Calculated properties

Calculations on intermetallic Sc3Co2Al4 (P-6) (spins ferromagnetic) with DFT (PBEsol) yield a cell volume per atom of 16 Å³ per atom.
Calculations on C6H18CoHgN4S5Sb2 (P-1) with r2SCAN+rVV10 yield a cell volume per atom of 12 Å³ per atom. In experiments on it, the volume is 11.86 Å³/atom (296 K, diffraction).
Calculations on Sn3Zn2Te5 (tin zinc telluride) (R-3m) (at 4 GPa) with DFT (PBEsol) yield a cell volume per atom of 26 Å³ per atom.
With MACE-MPA-0 (machine-learned potential), we obtain for CeAuGe (P63mc) a cell volume per atom of 23 Å³ per atom. As measured, CeAuGe (P63mc) has a volume of 22.79 Å³/atom (diffraction).
Calculations on B2NP (R3m) (+4.5% biaxial strain in the (10-10) plane) with GFN1-xTB (tight binding) yield a cell volume per atom of 10 Å³ per atom.
With r2SCAN meta-GGA, we obtain for LaGeN2 (C2/c) a cell volume per atom of 16 Å³ per atom.
With HSE06+D3, we obtain for GeSe2 (P-3m1) a cell volume per atom of 22 Å³ per atom.
Calculations on Bi3ScO6 (bismuth scandium oxide) (P2_1/c) with r2SCAN meta-GGA yield a cell volume per atom of 15 Å³ per atom.
With DFT (PBEsol), we obtain for intermetallic TaAu2 (Cmmm) a cell volume per atom of 17 Å³ per atom.
Calculations on intermetallic Ta4CoCu (P4/mcc) with r2SCAN meta-GGA yield a cell volume per atom of 16 Å³ per atom.
With BEEF-vdW, we obtain for AgGaCl4 (silver gallium chloride) (I-4) (remark: doubtful: it relaxed to a cell whose proportions differ from the given one's by over 8%) a cell volume per atom of 31 Å³ per atom.
With PBE0, we obtain for TlLi2AsI6 (R-3) a cell volume per atom of 38 Å³ per atom.
With PET-OMat-S (machine-learned potential), we obtain for LaCoSi3 (lanthanum cobalt silicide) (I4mm) a cell volume per atom of 17 Å³ per atom.
With PET-OMAD-S+D3(BJ) (machine-learned potential), we obtain for Cu2ZrS3 (copper zirconium sulfide) (C2/m) a cell volume per atom of 17 Å³ per atom.
Calculations on δ-Y2S3 with DFT (PBEsol) yield a cell volume per atom of 23 Å³ per atom. Measurements on it find a volume of 23.57 Å³/atom (293 K, diffraction).
Calculations on intermetallic Ti4Ir5Al (P4/mmm) with r2SCAN meta-GGA yield a cell volume per atom of 15 Å³ per atom.
With r2SCAN+rVV10, we obtain for LiAgTcBr6 (lithium silver technetium bromide) (P-31c) a cell volume per atom of 26 Å³ per atom.
Calculations on In4Sb3P (Cm) (+2% uniaxial strain along [001]) with HISS yield a cell volume per atom of 32 Å³ per atom.
Calculations on SiBr4 (I-42m) with HSE06+D3 yield a cell volume per atom of 38 Å³ per atom. When SiBr4 (P21/c) is measured, the volume is 33.91 Å³/atom (147 K, diffraction).
Calculations on In3BN2As2 (Cm) with DFT (PBEsol) yield a cell volume per atom of 18 Å³ per atom.
Calculations on intermetallic TiNb3Mo4 (Pmmm) with r2SCAN meta-GGA yield a cell volume per atom of 16 Å³ per atom.
Calculations on SnSiO3 (P2/c) with r2SCAN meta-GGA yield a cell volume per atom of 13 Å³ per atom.
Calculations on CsMn2InCl6 (cesium manganese indium chloride) (C2/c) with r2SCAN+U+rVV10 yield a cell volume per atom of 30 Å³ per atom.
Calculations on In3Zn3Pt2PdZr3 (Imm2) (at 5 GPa) with PET-OMAD-S (machine-learned potential) yield a cell volume per atom of 17 Å³ per atom.
Calculations on intermetallic RuPtAl2 (P4/mmm) with DFT (PBEsol) yield a cell volume per atom of 14 Å³ per atom.
Calculations on ZrSn2S4Se2 (Cm) with rev-vdW-DF2 yield a cell volume per atom of 24 Å³ per atom.
Calculations on intermetallic WFe (Cmmm) with DFT (PBEsol) yield a cell volume per atom of 13 Å³ per atom.
Calculations on Hf3TiP4 (P-6m2) (P-6m2 order with 0% unlike pairs) with r2SCAN meta-GGA yield a cell volume per atom of 17 Å³ per atom.
Calculations on Cs2ZnNp2S6 (C2/m) with r2SCAN+rVV10 yield a cell volume per atom of 30 Å³ per atom.
With DFT (PBEsol), we obtain for InSb (indium antimonide) (P6_3/mmc) a cell volume per atom of 28 Å³ per atom. In the lab, InSb (F-43m) shows a volume of 33.85 Å³/atom (diffraction).
With HSE06 hybrid DFT, we obtain for Bi2SnO5 (bismuth tin oxide) (Cmc2_1) a cell volume per atom of 16 Å³ per atom.
With DFT (PBEsol), we obtain for intermetallic MgPt2 (Fd-3m) a cell volume per atom of 17 Å³ per atom.